DFT results

cubic perovskite CsMgH3
functional: HSE06 hybrid DFT
theoretical minimum vertical gap between the valence and conduction bands: 4.96 eV

elpasolite Cs2KCoF6
functional: HSE06 hybrid DFT
theoretical minimum vertical gap between the valence and conduction bands: 5.42 eV

trigonal Na3Sc(BO3)2 (P-3m1)
functional: r2SCAN meta-GGA
E_f: -2.65 eV per atom

MgZnTe2 (P-4m2), +1% biaxial strain in the (001) plane
functional: PBE+D3
mean atomic volume: 31.5 Å^3/atom

Sc4SN3 (Pm-3m)
functional: rSCAN
remark: doubtful: it includes the strain energy of another functional's geometry
excess enthalpy over a mechanical mixture of Fm-3m ScS and Fm-3m ScN: 256.7 meV/atom

hexagonal beryllium (Be) (P6_3/mmc)
functional: PBE+D3
theoretical band gap: 0.00 eV
observed: band gap = 0 eV (a metal, no gap)

orthorhombic Ga3P2As(010) slab (Imm2), 17.5 Å film
functional: PBE+SOC
E_vac − E_VBM: 5.09 eV

trigonal Pb2GeTeSe2 (P3m1)
functional: r²SCAN, of the electrons alone, at long wavelengths
Δn: 0.169
refractive index n: 4.710

Fe2O(PO4) (C2/c)
functional: PBE+U
E(lowest non-altermagnetic order) − E(lowest altermagnetic order): 77.2 meV per magnetic atom
average altermagnetic spin splitting: 0.139 eV
largest altermagnetic band splitting: 0.46 eV

Ta6NbSb (Pm-3)
functional: r2SCAN meta-GGA
ρ: 14.63 g/cc
cohesive energy: 7.18 eV per atom
N(EF): 0.431 per eV per atom

Rb2BiPaO6 (Fm-3m)
functional: HSE06 hybrid DFT
theoretical band gap: 2.94 eV

MoSb (P-6m2)
functional: LAK
DOS within ~0.2 eV of EF: 0.402 states/eV per atom
average vF: 5.979 10⁵ m/s
direction-averaged Drude plasma frequency: 4.367 eV
ab-plane unscreened plasma frequency: 4.197 eV
Drude plasma energy ħω_p along the c axis: 4.689 eV
mean ρ0 × λ over crystal directions: 15.54 10⁻¹⁶ Ω m²

tetragonal MgZnS2 (I-42d)
functional: r²SCAN+rVV10
mean atomic volume: 20.9 Å^3/atom

metallic silver (Ag), +1.5% biaxial strain in the (001) plane
functional: SevenNet-l3i5 (machine-learned potential)
mean atomic volume: 18.2 Å^3/atom
observed: unstrained Ag (Fm-3m): volume = 16.87 Å³/atom (diffraction)

Rb3Nb(O2)4 (I-42m)
functional: r2SCAN meta-GGA
static εr: 8.1

rhombohedral Au2SnSb3 (R-3)
functional: r²SCAN+rVV10
mean atomic volume: 24.9 Å^3/atom

GaAlTeO6 (P312)
functional: DFT (PBE)
E_f: -1.68 eV per atom

gallium monophosphide (GaP), +0.75% biaxial strain in the (001) plane
functional: PBE+rVV10L
remark: doubtful: the k-points may have missed a band edge, or a crossing of bands
conduction-band effective mass: 0.34 m_0
observed: unstrained GaP (zincblende, F-43m): electron mass = 0.35 m_e (X minimum)

Al (Fm-3m)
functional: DFT (PBEsol)
remark: doubtful
G_VRH: 31.02 GPa
polycrystalline Young's modulus (Hill): 82.75 GPa
νH: 0.334
longitudinal sound speed in the polycrystalline material: 6.697 km/s
polycrystalline transverse sound velocity: 3.346 km/s
θD^el: 441.9 K
observed: shear modulus = 25 GPa, Young's modulus = 70.3 GPa (99% purity), Poisson's ratio = 0.35 (refined aluminium), longitudinal speed of sound = 6374 m/s (293 K), transverse speed of sound = 3.111 km/s (298 K, quasi-isotropic), Debye temperature = 420 K (approximate value)

orthorhombic HfTi3N2 (Amm2)
functional: DFT (PBEsol)
E_f: -1.42 eV per atom

marcasite-type osmium diphosphide
functional: GW (G0W0@PBEsol)
theoretical band gap: 1.01 eV
observed: optical gap = 1.2 eV (ceramic, 298 K, approximate, sintered sample, diffuse reflectance)

tetragonal MoGeSi (I4/mmm)
functional: r2SCAN meta-GGA
E_f: -0.08 eV per atom

α-NbPd3
functional: DFT (PBE)
DOS within ~0.2 eV of EF: 0.493 states/eV per atom
average vF: 4.406 10⁵ m/s

FeZrSe (F-43m)
functional: r2SCAN meta-GGA
ε∞: 19.55
min. optical phonon freq.: 202 cm⁻¹
ω_max(Γ) with LO–TO splitting: 320 cm⁻¹
refractive index for light polarised along the slowest principal axis: 4.42
average transverse effective charge of iron: -6.15 e